Nb2VCN2 in Cm by DFT-r2SCAN → volume per atom 10 Å^3/atom
monoclinic Zn₂Ge₂As₃P in #5 by MACE-MPA-0 (machine-learned potential) → compression modulus 67 GPa
Zr2AuAl in P4/mmm by DFT-r2SCAN → R(450 nm) 48 %, R(550 nm) 55 %, R(633 nm) 56 %, R(650 nm) 55 %
trigonal PtRh₂Ru₂ in #164 by DFT-r2SCAN → Ru 4d partial density of states at the Fermi level per eV per Ru atom 0.82, Rh 4d partial density of states at the Fermi level per eV per Rh atom 1.06, Pt 5d partial density of states at the Fermi level per eV per Pt atom 0.74
monoclinic Pu₂ScCs₃Se₆ in #12 by r2SCAN+rVV10 → electron mass parallel to the a-axis 13 m_e, b-axis electron effective mass 16 m_e
tetragonal strontium sulphate in #88 by DFT-r2SCAN → magnitude of e²qQ/h at the S site 0.249 MHz, highest ν_NQR(S) 0.124 MHz, electric field gradient V_zz at O 13.9 ×10²¹ V/m², η of the EFG at O 0.11, magnitude of e²qQ/h at the O site 8.60 MHz, highest ν_NQR(O) 2.57 MHz [lab value: SrSO4 (Pnma): quadrupole coupling = 1.31 MHz (for S, for ³³S, by solid-state NMR)]
monoclinic Ag₄K₂S₃ in #12, Tb atom occupying an Ag lattice site, lattice site 4i, frac. coords [0.48, 0, 0.87] by DFT-HSE06 (remark: further charges may be stable; 4f levels left out) → (+2/+1) defect level above the top of the valence band 0.79 eV, (+2/+1) defect level below the bottom of the conduction band 0.09 eV, (+1/0) defect level above the top of the valence band 0.86 eV, (+1/0) defect level below the bottom of the conduction band 0.02 eV
Al2NbW5 in Cmmm by PET-MAD-S 1.6 (machine-learned potential) (remark: without LO-TO splitting) → ω_max(Γ) 337 cm⁻¹
amorphous zirconium-oxygen (33.3 at.% Zr and 66.7 at.% O), Sb atom occupying a Zr site, ⟨…⟩ over sites by DFT-HSE06 (remark: this method missed its lab check; a learned potential made the glass) → vertical defect level above E_v, charge state 0 to +1 1.96 eV, energy separation from the vertical 0 → +1 level up to the conduction band edge 3.25 eV, vertical defect level above E_v, charge state 0 to -1 4.06 eV, energy separation from the vertical 0 → -1 level up to the conduction band edge 1.15 eV, vertical defect level above E_v, charge state -1 to 0 1.11 eV, energy separation from the vertical -1 → 0 level up to the conduction band edge 4.10 eV
YP5 in P21/m by HSE06 + SOC → intrinsic carrier concentration n_i at T = 600 K 4.7e+16 cm^-3, intrinsic carrier concentration n_i at T = 900 K 9.2e+17 cm^-3
ZnSiAsP in Cc, O on As's site, in the growth that favours it most by r2SCAN with HSE06 band edges → ΔH_f (E_F = E_VBM + E_g/2) 2.27 eV
tetragonal Bi₂N in #141 by DFT (LDA) → volume per atom 21 Å^3/atom
MgPd2Cu2 in C2/m by DFT-r2SCAN → ΔH_f -0.3 eV per atom
cubic Zn₆PtNiSr₂ in #225 by DFT-r2SCAN → electric field gradient V_zz at Sr 0.00 ×10²¹ V/m², electric field gradient V_zz at Ni 0.00 ×10²¹ V/m², electric field gradient V_zz at Pt 0.00 ×10²¹ V/m², electric field gradient V_zz at Zn -13.1 ×10²¹ V/m², η of the EFG at Zn 0.00, magnitude of e²qQ/h at the Zn site 38.6 MHz
double perovskite UCaSr₂O₆, free carriers (electrons) by r2SCAN + SOC (remark: The electrons are so heavy that they may hop rather than move in bands, which the calculation assumes) → maximum PF/τ at room temperature 0.36 ×10¹⁰ W/(m K² s), maximum PF/τ at 600 K 0.19 ×10¹⁰ W/(m K² s), maximum PF/τ at 900 K 0.13 ×10¹⁰ W/(m K² s)
rhombohedral BiAg₆AsO₈ in #146 by TM → volume per atom 14 Å^3/atom
trigonal InPt₂Te₃ in #164 by r2SCAN+rVV10 → spectral width of the hyperbolic regime 0.00 eV, mean imaginary dielectric constant ε₂ due to interband transitions at wavelengths of 800 to 2500 nm 37
tetragonal BiSrS₂F in #129 by r2SCAN + SOC (remark: The undoped crystal's own electrons and holes change the coefficient by 10 μV/K or more up to 10¹⁸ per cm³ at 600 K and up to 10¹⁹ at 900 K, and the second set's often at heavier doping and lower temperature too. Those values, of which some even have their sign reversed, hang on the gap, and on giving electrons and holes the same relaxation time. r2SCAN usually makes a gap too narrow. HSE06 gives these bands a gap of 0.70 eV) → intrinsic a-axis conductivity normalised by the relaxation time τ at room temperature 0.00080 ×10¹⁸ per Ω m s, intrinsic a-axis conductivity normalised by the relaxation time τ at 600 K 0.21 ×10¹⁸ per Ω m s, intrinsic a-axis conductivity normalised by the relaxation time τ at 900 K 1.5 ×10¹⁸ per Ω m s, σ_c/τ (undoped, 900 K) 0.0012 ×10¹⁸ per Ω m s
monoclinic ReTlOBr₄ in #12 by r2SCAN+rVV10 → electric field gradient V_zz at O 1.64 ×10²¹ V/m², η of the EFG at O 0.07, magnitude of e²qQ/h at the O site 1.01 MHz, highest ν_NQR(O) 0.304 MHz
KN3 in R-3m by r2SCAN+D3(BJ)-ATM → lowest zone-center optical phonon frequency (negative if imaginary) 127.0 cm⁻¹, mean high-frequency relative permittivity 2.164, long-wavelength refractive index n_∞ averaged over polarisation directions 1.471, birefringence Δn (n_e − n_o) 0.364 [lab value: KN3 (I4/mcm): electronic permittivity = 2.3, size of the birefringence = 0.14 (at 589 nm, approximate value)]
TiNiSi4 in R-3m by DFT-r2SCAN → ΔH_f -0.3 eV per atom
orthorhombic TlOBr in #59 by rev-vdW-DF2 → volume per atom 23 Å^3/atom
NaLiCaBr4 in Imma by r2SCAN+rVV10 shifted to the HSE06 gap → RI (long-wavelength limit) 1.72, optical permittivity ε_opt 2.95, n at 589 nm 1.75, long-wavelength refractive-index anisotropy 0.011, birefringence value (Δn) at λ = 589 nm 0.012, Abbe number 36
β-manganese(IV) oxide, temp. 600 K by r2SCAN+U → phonon frequency below which 50% of the heat is carried 160 cm⁻¹, phonon frequency below which 90% of the heat is carried 342 cm⁻¹